Calculated properties

When monoclinic MgLiBr₃ (space group C2/m, no. 12) is calculated with r2SCAN+rVV10, the number of electrons in occupied 4p states per Br atom is 5.7 and the band center ε_4p − E_VBM of occupied Br states is -1.46 eV.
When Nb2Ti3V4 (space group P-3m1) (+2% biaxial strain in the (0001) plane) is calculated with GGA-PBEsol, the cell volume per atom is 15.4 A^3/atom.
We ran r2SCAN with HSE06 band edges on As-site O in cubic ordered In₀.₁₂₅Ga₀.₈₇₅As (space group F4̄3m, no. 216) (at (0.13, 0.13, 0.13), Wyckoff 16e, for the growth condition that minimizes the defect's E_f) and found that its formation energy at the VBM for charge state +1 is 1.12 eV, its formation energy at the VBM for charge state 0 is 2.02 eV and its formation energy at the VBM for charge state -1 is 2.63 eV.
When orthorhombic Au₁₄PdAs (space group Amm2, no. 38) is calculated with r²SCAN, the electronic density of states at the Fermi level N(EF) is 0.35 per eV per atom.
We ran EAM (force field) on D0a Cu₃Ti (uniaxially strained by -2% along [010]) (remark: without LO-TO splitting) and found that its ω_max(Γ) is 283 cm-1.
When orthorhombic SnPd₄Zr (space group Cmmm, no. 65) is calculated with r²SCAN, the average volume of zirconium atoms by Bader partitioning is 12.9 Å³, the average volume of palladium atoms by Bader partitioning is 17.7 Å³ and the average volume of tin atoms by Bader partitioning is 16.7 Å³.
When trigonal Pb₂Cu₂ScCa (space group P3̄m1, no. 164) (+1.5% biaxial strain in (0001), no Poisson relaxation) is calculated with r²SCAN (remark: without LO-TO splitting), the ω_max(Γ) is 197 cm-1.
When tetragonal PtRh₃La₂P₄ (space group P4̄m2, no. 115) is calculated with r²SCAN, the density of states at the Fermi level with spin-orbit coupling is 0.45 per eV per atom and the cohesive energy with SOC is 5.42 eV per atom.
We ran HSE06+SOC on valence-band holes in orthorhombic BiMgCa₂Sb (space group Cmc2₁, no. 36) and found that its Seebeck coefficient at room temperature and a carrier concentration of 1e+18 cm⁻³ is 295 uV/K, its Seebeck coefficient at room temperature and a carrier concentration of 1e+19 cm⁻³ is 128 uV/K and its Seebeck coefficient at room temperature and a carrier concentration of 1e+20 cm⁻³ is 50 uV/K.
When orthorhombic Ca₂PF (space group Pmmn, no. 59) is calculated with HSE, the theoretical minimum direct band gap is 1.90 eV.
When tetragonal VBO₄ (space group I4̄, no. 82) is calculated with r²SCAN, the NN B–O separation is 1.46 Å and the NN V–O separation is 1.70 Å.
We ran r2SCAN+rVV10 on CuAu-type PtNi and found that its electronic DOS in a window of about ±0.4 eV centered on the Fermi energy is 1.028 states/eV per atom, its near-EF spin polarization is -60.18 % and its maximum local spin moment is 0.966 μ_B. In experiments on Ni0.5Pt0.5 (alloy, Fm-3m), the ordered moment is 0.28 μB (for Ni, magnetic diffuse neutron scattering).
When orthorhombic Pd₅NiGeSi₂ (space group Amm2, no. 38) is calculated with GGA-PBEsol, the lowest zone-center optical phonon frequency (negative if imaginary) is 58.19 cm-1, the electron-phonon mass enhancement parameter λ is 0.282 and the electron mean free path at room temperature is 10.27 nm.
When layered LiCoO2 (space group R-3m) is calculated with RPBE, the shear modulus (isotropic average) is 77.6 GPa, the effective isotropic Young modulus Y is 196 GPa, the ν (polycrystalline) is 0.261, the stiffness matrix element C11 is 324 GPa, the stiffness matrix element C12 is 91.2 GPa and the stiffness matrix element C13 is 56.6 GPa. In experiments on it, the shear modulus is 80 GPa (pulse-echo ultrasound), the Young's modulus is 198 GPa (pulse-echo ultrasound) and the Poisson's ratio is 0.24 (pulse-echo ultrasound).
When hexagonal ZnNiBa₂As₂ (space group P6̄m2, no. 187) is calculated with PBEsol+DMFT, the largest long-lived d-shell local moment in the paramagnetic state is 0.104 μ_B, the largest instantaneous d-shell magnetic moment is 0.935 μ_B and the quasiparticle mass enhancement 1/Z is 1.159.
We ran r2SCAN and HSE06 on orthorhombic ScCu₃O₆ (space group Cmmm, no. 65) and found that its ωLO,max is 701 cm-1.